{"formula": "Heusler ScAu2Al", "xc": "r²SCAN", "Cv(50 K) [J/(mol K)]": 46.8, "Cv(100 K) [J/(mol K)]": 72.0, "Cv(200 K) [J/(mol K)]": 90.4, "Cv(298 K) [J/(mol K)]": 95.2, "Cv(600 K) [J/(mol K)]": 98.8, "Cv(1000 K) [J/(mol K)]": 99.2}
{"formula": "C54 RuAl2", "xc": "r²SCAN", "Cv(50 K) [J/(mol K)]": 6.6, "Cv(100 K) [J/(mol K)]": 27.3, "Cv(200 K) [J/(mol K)]": 54.0, "Cv(298 K) [J/(mol K)]": 63.9, "Cv(600 K) [J/(mol K)]": 72.0, "Cv(1000 K) [J/(mol K)]": 73.8, "experiment": "heat capacity 62.01 J/(mol K) (orthorhombic TiSi2 type, ceramic, 300 K, laser flash)"}
{"formula": "Sr5B4TeO14", "sg": "P4/mnc", "xc": "r²SCAN", "Cv(50 K) [J/(mol K)]": 91, "Cv(100 K) [J/(mol K)]": 197, "Cv(200 K) [J/(mol K)]": 331, "Cv(298 K) [J/(mol K)]": 410, "Cv(600 K) [J/(mol K)]": 521, "Cv(1000 K) [J/(mol K)]": 566}
{"formula": "zinc fluorosilicate (ZnSiF6)", "sg": "R-3", "xc": "r²SCAN", "Cv(50 K) [J/(mol K)]": 23.2, "Cv(100 K) [J/(mol K)]": 62.4, "Cv(200 K) [J/(mol K)]": 119.2, "Cv(298 K) [J/(mol K)]": 150.4, "Cv(600 K) [J/(mol K)]": 184.0, "Cv(1000 K) [J/(mol K)]": 193.6}
{"formula": "Mn3Al2Si3", "sg": "P-1", "xc": "r²SCAN", "Cv(50 K) [J/(mol K)]": 19.2, "Cv(100 K) [J/(mol K)]": 74.4, "Cv(200 K) [J/(mol K)]": 144.8, "Cv(298 K) [J/(mol K)]": 171.2, "Cv(600 K) [J/(mol K)]": 192.0, "Cv(1000 K) [J/(mol K)]": 196.8}
{"formula": "skutterudite iridium triphosphide (IrP3)", "xc": "r²SCAN", "Cv(50 K) [J/(mol K)]": 8.4, "Cv(100 K) [J/(mol K)]": 30.0, "Cv(200 K) [J/(mol K)]": 65.2, "Cv(298 K) [J/(mol K)]": 80.8, "Cv(600 K) [J/(mol K)]": 94.4, "Cv(1000 K) [J/(mol K)]": 97.6}
{"formula": "wurtzite magnesium telluride (MgTe)", "xc": "r2SCAN+rVV10", "Cv(50 K) [J/(mol K)]": 18.8, "Cv(100 K) [J/(mol K)]": 32.2, "Cv(200 K) [J/(mol K)]": 43.6, "Cv(298 K) [J/(mol K)]": 46.8, "Cv(600 K) [J/(mol K)]": 49.0, "Cv(1000 K) [J/(mol K)]": 49.6}
{"formula": "niobium phosphide (NbP)", "sg": "P-6m2", "xc": "r²SCAN", "Cv(50 K) [J/(mol K)]": 4.2, "Cv(100 K) [J/(mol K)]": 18.2, "Cv(200 K) [J/(mol K)]": 36.2, "Cv(298 K) [J/(mol K)]": 42.8, "Cv(600 K) [J/(mol K)]": 48.0, "Cv(1000 K) [J/(mol K)]": 49.2}
{"formula": "BaMn2P2", "sg": "I4/mmm", "xc": "r²SCAN", "Cv(50 K) [J/(mol K)]": 34.0, "Cv(100 K) [J/(mol K)]": 72.0, "Cv(200 K) [J/(mol K)]": 105.0, "Cv(298 K) [J/(mol K)]": 115.0, "Cv(600 K) [J/(mol K)]": 122.0, "Cv(1000 K) [J/(mol K)]": 124.0, "experiment": "heat capacity 122.7 J/(mol K) (ThCr2Si2-type tetragonal, single crystal, 291 K, heat capacity)"}
{"formula": "Ba2CaCu3F14", "sg": "C2/c", "xc": "r²SCAN", "Cv(50 K) [J/(mol K)]": 90, "Cv(100 K) [J/(mol K)]": 220, "Cv(200 K) [J/(mol K)]": 370, "Cv(298 K) [J/(mol K)]": 430, "Cv(600 K) [J/(mol K)]": 480, "Cv(1000 K) [J/(mol K)]": 492}
{"formula": "KMgBi", "sg": "P4/nmm", "xc": "r2SCAN+rVV10", "Cv(50 K) [J/(mol K)]": 34.2, "Cv(100 K) [J/(mol K)]": 56.4, "Cv(200 K) [J/(mol K)]": 69.0, "Cv(298 K) [J/(mol K)]": 72.0, "Cv(600 K) [J/(mol K)]": 74.1, "Cv(1000 K) [J/(mol K)]": 74.7}
{"formula": "RbEuSiS4", "sg": "P2_12_12_1", "xc": "r2SCAN+rVV10", "Cv(50 K) [J/(mol K)]": 54.6, "Cv(100 K) [J/(mol K)]": 100.1, "Cv(200 K) [J/(mol K)]": 140.0, "Cv(298 K) [J/(mol K)]": 156.1, "Cv(600 K) [J/(mol K)]": 169.4, "Cv(1000 K) [J/(mol K)]": 172.9}
{"formula": "Zn2ZrF8", "sg": "C2/m", "xc": "r²SCAN", "Cv(50 K) [J/(mol K)]": 51, "Cv(100 K) [J/(mol K)]": 122, "Cv(200 K) [J/(mol K)]": 201, "Cv(298 K) [J/(mol K)]": 234, "Cv(600 K) [J/(mol K)]": 263, "Cv(1000 K) [J/(mol K)]": 271}
{"formula": "MgZn2F6", "sg": "P4_2/mnm", "xc": "r²SCAN", "Cv(50 K) [J/(mol K)]": 28.8, "Cv(100 K) [J/(mol K)]": 86.4, "Cv(200 K) [J/(mol K)]": 159.3, "Cv(298 K) [J/(mol K)]": 189.9, "Cv(600 K) [J/(mol K)]": 215.1, "Cv(1000 K) [J/(mol K)]": 220.5}
{"formula": "SrSiO3", "sg": "P-1", "xc": "r²SCAN", "Cv(50 K) [J/(mol K)]": 16.0, "Cv(100 K) [J/(mol K)]": 38.5, "Cv(200 K) [J/(mol K)]": 68.5, "Cv(298 K) [J/(mol K)]": 86.5, "Cv(600 K) [J/(mol K)]": 110.5, "Cv(1000 K) [J/(mol K)]": 119.0, "experiment": "SrSiO3 (C2/c): heat capacity 21.16 cal/(mol K) (298 K)"}
{"formula": "Ba2MnTeO6", "sg": "Fm-3m", "xc": "r2SCAN+U", "Cv(50 K) [J/(mol K)]": 42, "Cv(100 K) [J/(mol K)]": 102, "Cv(200 K) [J/(mol K)]": 171, "Cv(298 K) [J/(mol K)]": 204, "Cv(600 K) [J/(mol K)]": 236, "Cv(1000 K) [J/(mol K)]": 244}